Calculated properties

Formula & Space group & System & Functional & Result & experimental value \\
\hline
La$_{5}$Ir$_{2}$Zn$_{5}$ & C2/m & - & r2SCAN & bulk modulus 56 GPa & - \\
FeRuRhGa & F$\bar{4}$3m & - & r2SCAN & imaginary part of the interband dielectric function at 3 eV 19; imaginary part of the interband dielectric function at 5 eV 7.4 & - \\
AgBi$_{2}$SnS$_{5}$ & Cmc2$_{1}$ & - & r2SCAN+rVV10 & formation energy per atom -0.3 eV atom⁻¹ & - \\
α-nitrogen & Pa$\bar{3}$ & -2.4% strain applied along the [110] axis & DD-RSH-CAM & theoretical E$_{g}$ (direct) 15.03 eV & N2 (Pa-3): optical gap 8.5 eV (film, 6 K, VUV absorption) \\
UMn$_{2}$ (111) & Fd$\bar{3}$m & outermost layer U, subsurface Mn & r2SCAN & vacuum work function 3.7 eV & - \\
calcium peroxide (001)/monoclinic zirconia (11$\bar{1}$) interface & - & - & r2SCAN+rVV10 & separation work 1.00 J/m²; minimum distance across the interface d$_{min}$ 2.16 Å; interface dipole potential step ΔV -0.589 eV & - \\
Gd$_{2}$Mg$_{2}$O$_{5}$ & P$\bar{1}$ & - & r2SCAN & maximum local magnetic moment 6.84 μ_B; μ_0M_s 0.00 T; lowest energy among non-FM spin configurations, referenced to FM -4.9 meV per magnetic atom & - \\
Mg3Zn2Al & Fd-3m & - & r2SCAN & unscreened free-carrier plasma energy ħω_p 4.83 eV; lowest plasmon frequency 12.28 eV; negative of the ratio of the real to the imaginary part of the permittivity at 633 nm 1.1; solar absorptance of an opaque sample 19 %; visible light transmittance of a 10 nm film 13 %; ⟨ε$_{2}$^inter⟩ (800–2500 nm) 79 & - \\